DFT results

Task: estimate the PBEsol result for Cu1 Hf1 Ni1 (I4mm) (remark: without LO-TO splitting).
Answer: highest-frequency Γ mode without LO–TO splitting 218 cm-1

Q: What does PET-MAD-S 1.6+D3(BJ) (machine-learned potential) give for As1 F5 N2 (Immm) (remark: without LO-TO splitting)?
A: The highest-frequency Γ mode without LO–TO splitting is 2419 cm-1.

Task: estimate the PET-OMat-S (machine-learned potential) result for Pd3 Ti1 (I4/mmm) (remark: without LO-TO splitting).
Answer: highest-frequency Γ mode without LO–TO splitting 194 cm-1

Q: What does r2SCAN+D3(BJ) give for 2H-tungsten disulphide (under uniaxial strain of -3% in the [1-100] direction) (remark: without LO-TO splitting)?
A: The highest-frequency Γ mode without LO–TO splitting is 449 cm-1.
As measured, unstrained WS2 (P63/mmc) has a highest zone-centre phonon of 438.3 cm⁻¹ (powder, 300 K, infrared reflectance).

Task: estimate the r²SCAN result for KOH·H2O (P2_1/c) (remark: without LO-TO splitting).
Answer: highest-frequency Γ mode without LO–TO splitting 3682 cm-1

Task: estimate the PBEsol result for Cl2 Cs2 F4 Se1 (I4/m) (remark: without LO-TO splitting).
Answer: highest-frequency Γ mode without LO–TO splitting 487 cm-1

Q: What does PET-MAD-S 1.6 (machine-learned potential) give for Br6 Ga1 In2 Na1 (R-3) (remark: without LO-TO splitting)?
A: The highest-frequency Γ mode without LO–TO splitting is 180 cm-1.

Task: estimate the r²SCAN result for Cu1 Lu2 O4 (Cmce) (remark: without LO-TO splitting).
Answer: highest-frequency Γ mode without LO–TO splitting 704 cm-1

Task: estimate the HSE06 result for SrZnO2 (strontium zincate) (R-3m) (at 6 GPa) (remark: without LO-TO splitting).
Answer: highest-frequency Γ mode without LO–TO splitting 806 cm-1

Task: estimate the PBEsol result for Mg1 Na2 Se4 Zr1 (P2/m) (+0.5% equibiaxial strain in (010)) (remark: without LO-TO splitting).
Answer: highest-frequency Γ mode without LO–TO splitting 271 cm-1

Task: estimate the PBEsol result for Au1 Ti5 (C2/m) (remark: without LO-TO splitting).
Answer: highest-frequency Γ mode without LO–TO splitting 262 cm-1

Q: What does r²SCAN give for Br3 Li13 N10 P4 (Fm-3m) (remark: has imaginary modes; without LO-TO splitting)?
A: The highest-frequency Γ mode without LO–TO splitting is 1162 cm-1.

Task: estimate the PET-OMAD-S (machine-learned potential) result for CaAlSb (I4/mmm) (remark: without LO-TO splitting).
Answer: highest-frequency Γ mode without LO–TO splitting 263 cm-1

Q: What does HSE06 give for Ca4 I2 S1 Te1 (P2/m) (in the Ba4TeSI2 lattice) (remark: without LO-TO splitting)?
A: The highest-frequency Γ mode without LO–TO splitting is 187 cm-1.

Q: What does LDA give for Ge1 Sb1 Te3 (R3m) (ε = -2.4% along [1-100], all other strain components zero) (remark: without LO-TO splitting)?
A: The highest-frequency Γ mode without LO–TO splitting is 191 cm-1.

Task: estimate the BEEF-vdW result for Ag1 Na1 S2 Zn1 (P3m1) (remark: without LO-TO splitting).
Answer: highest-frequency Γ mode without LO–TO splitting 251 cm-1

Q: What does HSEsol give for Ba2AsCl (R-3m) (remark: without LO-TO splitting)?
A: The highest-frequency Γ mode without LO–TO splitting is 154 cm-1.

Task: estimate the r2SCAN+rVV10 result for S4 Si1 Sn2 (P2_1/c) (remark: without LO-TO splitting).
Answer: highest-frequency Γ mode without LO–TO splitting 553 cm-1

Task: estimate the PBEsol result for Ni5 Ru4 (I4/mmm) (remark: without LO-TO splitting).
Answer: highest-frequency Γ mode without LO–TO splitting 276 cm-1

Q: What does PET-OMAD-S (machine-learned potential) give for C2 La1 N1 Y2 (P-3m1) (-1% equibiaxial strain in (0001)) (remark: without LO-TO splitting)?
A: The highest-frequency Γ mode without LO–TO splitting is 465 cm-1.

Task: estimate the r²SCAN result for B2 Na2 S5 (Pnma) (remark: without LO-TO splitting).
Answer: highest-frequency Γ mode without LO–TO splitting 982 cm-1

Q: What does BEEF-vdW give for Ta2MoAu (Fm-3m) (remark: without LO-TO splitting)?
A: The highest-frequency Γ mode without LO–TO splitting is 194 cm-1.

Task: estimate the SevenNet-l3i5+D3(BJ) (machine-learned potential) result for rhombohedral sulphur (R-3) (at 0.5 GPa) (remark: doubtful: it relaxed to a cell whose proportions differ from the given one's by over 8%; without LO-TO splitting).
Answer: highest-frequency Γ mode without LO–TO splitting 487 cm-1
Experiment gives S (R-3) at ambient pressure a highest zone-centre phonon of 471 cm⁻¹ (183 K, Raman).

Q: What does r²SCAN give for Ag2TiO3 (C2/c) (remark: has imaginary modes; without LO-TO splitting)?
A: The highest-frequency Γ mode without LO–TO splitting is 724 cm-1.

Task: estimate the r²SCAN result for TiSe2 (Pbcn) (-2.4% biaxial strain in the (001) plane, other dimensions held) (remark: without LO-TO splitting).
Answer: highest-frequency Γ mode without LO–TO splitting 328 cm-1

Q: What does optB88-vdW give for Li1 Os1 Sn1 V1 (F-43m) (remark: without LO-TO splitting)?
A: The highest-frequency Γ mode without LO–TO splitting is 409 cm-1.

Q: What does r²SCAN give for MgPd3Cu2 (P-3m1) (remark: without LO-TO splitting)?
A: The highest-frequency Γ mode without LO–TO splitting is 301 cm-1.

Task: estimate the r²SCAN result for B2 Co1 La2 Ni1 Rh4 (I4/mmm) (remark: without LO-TO splitting).
Answer: highest-frequency Γ mode without LO–TO splitting 596 cm-1

Task: estimate the PBEsol result for Nb1 Se6 Ta2 W1 (R3) (remark: without LO-TO splitting).
Answer: highest-frequency Γ mode without LO–TO splitting 275 cm-1

Task: estimate the PBEsol result for Ga1 Na1 S1 Se2 (Cm) (remark: doubtful: it relaxed to a cell whose proportions differ from the given one's by over 8%; without LO-TO splitting).
Answer: highest-frequency Γ mode without LO–TO splitting 332 cm-1

Q: What does r²SCAN give for C2 Hf1 Si1 (P6_3mc) (at 5 GPa) (remark: without LO-TO splitting)?
A: The highest-frequency Γ mode without LO–TO splitting is 885 cm-1.

Q: What does PBEsol give for Rb3 Se1 Ta1 Te3 (R3m) (remark: without LO-TO splitting)?
A: The highest-frequency Γ mode without LO–TO splitting is 280 cm-1.